vdW-DF2 gives full-Heusler MnCo2Si a volume per atom of 12 A^3/atom. As measured, it has a volume of 11.09 Å³/atom (diffraction).
r2SCAN gives Sn8MnY4 in Pmm2, No. 25 a total DOS at the Fermi energy calculated with SOC of 0.36 per eV per atom.
r2SCAN+rVV10 predicts that AlKTe2 in I4/mcm, No. 140 has a G of 16 GPa and a Young's modulus of elasticity of 39 GPa.
r2SCAN predicts that FeMoB2 in Amm2, No. 38 has an Im ε_inter at ħω = 0.5 eV of 27, an Im ε_inter at ħω = 0.75 eV of 26, an Im ε_inter at ħω = 1 eV of 39, an Im ε_inter at ħω = 1.25 eV of 40, an Im ε_inter at ħω = 1.5 eV of 34 and an Im ε_inter at ħω = 2 eV of 23.
r2SCAN gives Cu2La2Si3 in Cmcm, No. 63 an electronic density of states at the Fermi level N(E_F) of 0.18 per eV per atom.
HSE06 + spin-orbit coupling predicts that free holes in Ge4Te3S in P2/c, No. 13 has a 600 K Seebeck coefficient when doped to 1e+18 carriers per cubic centimeter of 507 μV/K, a 600 K Seebeck coefficient when doped to 1e+19 carriers per cubic centimeter of 327 μV/K, a 600 K Seebeck coefficient when doped to 1e+20 carriers per cubic centimeter of 194 μV/K and a 600 K Seebeck coefficient when doped to 1e+21 carriers per cubic centimeter of 72 μV/K.
r2SCAN gives Na3Zn4F12 in Im-3 a bare intraband plasma frequency ħω_p of 1.73 eV, an energy of the lowest-lying plasmon of 1.24 eV, a width of the transparency window above the plasmon of 7.06 eV, an α_s (opaque sample) of 81 %, a T_vis of a 10 nm film of 95 % and an interband ε_2 averaged over 800–2500 nm of 0.47.
r2SCAN gives Ga2AuSc5 in I4/mcm, No. 140 a real part of the dielectric function at 633 nm of -5.0 and an imaginary part of the dielectric function at 633 nm of 12.